Computed values

1. schafarzikite-type MgSb$_{2}$O$_{4}$: a hybrid's calculation of manganese's light (HSE06 ΔSCF on r2SCAN+U's structure, scaled to measurement) emission energy E$_{em}$ of Mn²⁺ 1.616 eV
2. olivine-type lithium magnesium phosphate: a hybrid's calculation of manganese's light (HSE06 ΔSCF on r2SCAN+U's structure, scaled to measurement) emission energy E$_{em}$ of Mn²⁺ 1.915 eV
3. MgCd$_{2}$Se$_{2}$S (Cmc2$_{1}$): a hybrid's calculation of manganese's light (HSE06 ΔSCF on r2SCAN+U's structure, scaled to measurement) emission energy E$_{em}$ of Mn²⁺ 2.167 eV
4. CaGeO3 (I41/a): a hybrid's calculation of manganese's light (HSE06 ΔSCF on r2SCAN+U's structure, scaled to measurement) emission energy E$_{em}$ of Mn²⁺ 1.97 eV
5. TlZnAsO$_{4}$ (P2$_{1}$): a hybrid's calculation of manganese's light (HSE06 ΔSCF on r2SCAN+U's structure, scaled to measurement) emission energy E$_{em}$ of Mn²⁺ 2.231 eV